With r2SCAN+rVV10, we obtain for the (01-12) surface of SrGaGeH (P3m1) (remark: may be polar) a surface energy of 1.04 J/m2.
With r2SCAN+U, we obtain for MnTi6TeO16 (Cmm2) a density of 4.66 g/cm³ and an energy above competing phases of 25 meV/atom.
With r2SCAN, we obtain for indium bismuthide (InBi) (P6/mmm) a volume of 30.1 Å³/atom. Measurements on InBi (P4/nmm) find a volume of 29.88 Å³/atom (diffraction).
Calculations on GaSi2As (P3m1) with PBEsol, quasi-harmonic to first order yield a mean linear thermal expansion at 300 K by PBEsol of 4.5 10⁻⁶/K, a mean linear thermal expansion from 300 to 1000 K by PBEsol of 5.3 10⁻⁶/K, a mean Grüneisen parameter at 300 K by PBEsol of 0.63 and a thermal pressure coefficient at 300 K by PBEsol of 1.07 MPa/K.
With HSE06, we obtain for CuTlO$_2$ (Cmcm) a computed least direct gap of 1.73 eV.
With r2SCAN+rVV10, we obtain for Gd$_2$CI$_2$ (P$\bar{3}$m1) a density of 6.96 g/cm³, an energy above competing phases of 50 meV/atom and a cohesive energy of 4.97 eV/atom.
With a learned potential, quasi-harmonic to first order, on a structure that the potential relaxed and DFT didn't, we obtain for cubic LuRu2Sb (Fm-3m) a mean linear thermal expansion at 300 K by a learned potential of 8.1 10⁻⁶/K, a mean linear thermal expansion from 300 to 1000 K by a learned potential of 8.4 10⁻⁶/K, a mean Grüneisen parameter at 300 K by a learned potential of 1.89, a thermal pressure coefficient at 300 K by a learned potential of 4.46 MPa/K, a thermal expansion along a at 300 K by a learned potential of 8.1 10⁻⁶/K and a thermal expansion along b at 300 K by a learned potential of 8.1 10⁻⁶/K.
With r2SCAN+rVV10, we obtain for ordered Na$_{0.5}$Li$_{0.5}$AsTe$_2$ (R$\bar{3}$m) a magnetic moment of 0.00 μB/atom.
With PBEsol, we obtain for SrTl3 (Pm-3m) (wavelength: 532, thickness: 10) a yellowness b* of 7, a chroma C* of 7, a share of sunlight that a flat surface absorbs of 16 %, a transmittance of daylight through a film 10 nm thick of 39 %, a width of the hyperbolic range of photon energy of 0.00 eV and a contrast of the reflectance between polarisations at 532 nm of 0 points.
With r2SCAN, we obtain for SrMg2Al2N4 (Cm) a magnetic moment of 0.00 μB/atom.
With HSE06, we obtain for Na2Te (Fm-3m) (at 2 GPa) a computed smallest direct gap of 3.132 eV.
With PBE, we obtain for SnCdTl$_2$Te$_4$ (I$\bar{4}$2m) (+1.5% [110] uniaxial strain, lateral dimensions fixed) a hole mass (harmonic mean over directions) of 0.475 m_e, an energy relative to the unstrained cell of 0.617 meV/atom and a uniaxial stress, positive in tension of 0.433 GPa.
With HSE06, we obtain for Mg$_2$AsN$_3$ (Cmc2$_1$) a volume of 11.9 Å³/atom.
Calculations on BaLi (Pm$\bar{3}$m) with r2SCAN yield a formation energy of 0.02 eV/atom.
With r2SCAN, we obtain for Rh$_3$CeSi$_2$ (Imma) (remark: the magnetic order is undecided) a magnetic moment of 0.15 μB/atom.
With r2SCAN+rVV10, we obtain for OsAc$_6$I$_{10}$ (P$\bar{1}$) a density of 6.09 g/cm³, an energy above competing phases of 11 meV/atom, a cohesive energy of 4.19 eV/atom and a states at Fermi level of 0.00 per eV per atom.
With r2SCAN, we obtain for B1 calcium selenide a volume of 26.2 Å³/atom.
Calculations on ScCuSeS (P3m1) with r2SCAN yield a magnetic moment of 0.00 μB/atom.
With r2SCAN with the coupling to phonons, we obtain for Sn$_3$SrAs$_4$ (R$\bar{3}$m) a Sommerfeld coefficient γ in r2SCAN of 4.91 mJ/(mol K²).
Calculations on Be$_{14}$Ni$_9$W$_6$ (Fm$\bar{3}$m) (spin-restricted) with r2SCAN yield a density of 10.15 g/cm³, a cohesive energy of 5.17 eV/atom and a states at Fermi level of 0.508 per eV per atom.
With BEEF-vdW, we obtain for Ga$_2$Pd$_6$P (P$\bar{6}$2m) a formation energy of -0.57 eV/atom.
With PBEsol+D3(BJ), we obtain for BiSbSe$_3$ (Cm) a computed smallest direct gap of 0.147 eV.
With r2SCAN+D3, we obtain for BiICl2 (Pnma) an electron effective mass of 0.69 m_e.
With CHGNet 0.3.0+D3(BJ) (machine-learned potential), we obtain for a two-dimensional crystal of BiSbTe$_3$ (C2/m) (2-layer-thick film) a cleavage energy of 0.37 J/m2.